Calculated properties

When BaCaAu₅Si₂ (barium calcium gold silicide) (space group P4/mmm, #123) is calculated with DFT-r2SCAN, the absolute value of eQV_zz/h at the calcium nucleus is 0.908 MHz, the max. NQR freq. (Ca) is 0.194 MHz and the (V_xx − V_yy)/V_zz at the Si site is 0.00.
When free holes in MgBe₂Se₃ (magnesium beryllium selenide) (space group Cc, #9) is calculated with r2SCAN with spin–orbit coupling, the S (600 K, doping 1e+18 cm⁻³) is 632 μV/K, the S (600 K, doping 1e+19 cm⁻³) is 435 μV/K, the S (600 K, doping 1e+20 cm⁻³) is 248 μV/K and the S (600 K, doping 1e+21 cm⁻³) is 100 μV/K.
When the Ni-Pd compound Ni₂Pd (space group Fd3̄m, #227) is calculated with DFT-r2SCAN, the magnetisation μ_0M is 0.51 T and the P(E_F) is -82 %.
We ran DFT-r2SCAN on Y₂AgSe (yttrium silver selenide) (space group Cmcm, #63) and found that its V/N is 25 Å3/atom.
When CuCo₂O₄ spinel is calculated with N12, the density of states N(E) averaged over approximately E_F ± 0.4 eV is 0.772 states/eV per atom, the spin polarisation near the Fermi level is -29.90 % and the max. atomic spin moment m_s is 0.279 μ_B.
We ran DFT-PBEsol on Ge substituting for Al in AgAl (space group Fd-3m) (1 in 16) (remark: doubtful) and found that its substitutional energy is 0.3 eV.
We ran r2SCAN+rVV10 with HSE06 band edges on Cmc21 Zn2PN3(100) on F-43m AlP(110) and found that its valence band offset ΔE_v (positive if lower in AlP) is -1.18 eV and its conduction band offset ΔE_c (positive if lower in AlP) is 0.764 eV.
When Li₂MgCdN₂ (lithium magnesium cadmium nitride) (space group R3m, #160) is calculated with DFT-HSE06, the computed band gap E_g is 1.4 eV.
When C₈H₈ClNO₂ (space group P2₁, #4) is calculated with r2SCAN+rVV10, the conduction-band effective mass is 5.50 m_e.
When the (100) facet of Y-Zn-Sn compound YZnSn₂ (space group P4/nmm, #129) (film 6.5 angstroms in thickness) is calculated with DFT-r2SCAN, the vacuum work function is 4.2 eV.
When the (110) facet of Ag₂FeGeSe₄ (space group Pmn2₁, #31) (terminated by Fe over Se) is calculated with DFT-r2SCAN, the computed surface electronic gap is 0.56 eV.
We ran PBEsol+DMFT on a Cd dopant on a Ti site in InCoTiS₃ (indium cobalt titanium sulfide) (space group P2₁/m, #11) (1/6 substitution) and found that its largest screened d-shell local moment in the paramagnetic phase is 0.647 μ_B and its maximum equal-time d-shell moment is 1.557 μ_B.
We ran DFT-HSE06 on C₂H₈AuClN₄S₂ (space group C2/c, #15) and found that its computed band gap E_g is 4.0 eV.
We ran DFT-HSE06 on Ba₂LuO₃Cl (space group P4/nmm, #129) and found that its computed minimum direct energy gap is 4.858 eV.
When Ni11Ir (space group P-3m1) is calculated with DFT-r2SCAN, the ρ is 10.60 g/cm3, the E_hull (compound itself excluded from the hull) is 10 meV per atom, the E_coh is 4.85 eV atom⁻¹ and the density of states at the Fermi energy is 1.18 per eV per atom.
We ran DFT-r2SCAN on Ba₃CaF₈ (barium calcium fluoride) (space group I4/mmm, #139) and found that its enthalpy of formation is -4.2 eV atom⁻¹.
We ran HISS on TiIrGe (space group P-6m2) and found that its computed band gap E_g is 0.0 eV. As measured, TiIrGe (Pnma) has a band gap of 0 eV (a metal, no gap).
When columbite-(Mn) (MnNb₂O₆) is calculated with BLYP, the static ε_r is 30. When MnNb2O6 (Pbcn) is measured, the static permittivity is 22.4 (ceramic, microwave frequency).
We ran DFT-r2SCAN on SrLaMgRuO₆ (space group P2₁, #4) and found that its shear modulus of elasticity is 79 GPa and its elastic modulus (E) is 201 GPa.
When hexagonal MoTe₂(0001) covered by rhombohedral Bi₂Te₂Se(0001) is calculated with r2SCAN+rVV10, the work of interfacial separation is 0.28 J/m2, the shortest distance across the interface is 3.80 Å and the interface dipole barrier is 0.02 eV.
We ran DFT-r2SCAN on HoNi₂B₂C (space group I4/mmm, #139) and found that its plasma frequency ω_p is 4.77 eV, its Fermi velocity v_F (rms) is 3.99 ×10⁵ m/s, its resistivity–mean free path product (ρλ) is 9.90 ×10⁻¹⁶ Ω m², its lowest free-carrier plasma energy is 4.40 eV, its highest plasma frequency ω_p in any direction is 4.94 eV and its resistivity scaling figure of merit ρλ for the best axis is 9.31 ×10⁻¹⁶ Ω m².
We ran DFT-r2SCAN on the V-Fe-Al compound V₂Fe₃Al₃ (space group Immm, #71) and found that its bulk modulus B_0 is 124 GPa.
We ran r2SCAN+rVV10 with HSE06 band edges on a Se antisite on the Sn site in Al₄SnSe₇ (aluminum tin selenide) (space group Pc, #7) (growth conditions giving the lowest defect formation energy) and found that its formation energy in the -4 charge state with the Fermi level at the valence band maximum is 9.77 eV.
When a neutral Mg vacancy (site 4 of 4) in Mg4Ni5Sn6 (space group Cm) (45-atom cell) is calculated with BEEF-vdW, the density of states N(E) averaged over approximately E_F ± 0.4 eV is 0.492 states/eV per atom.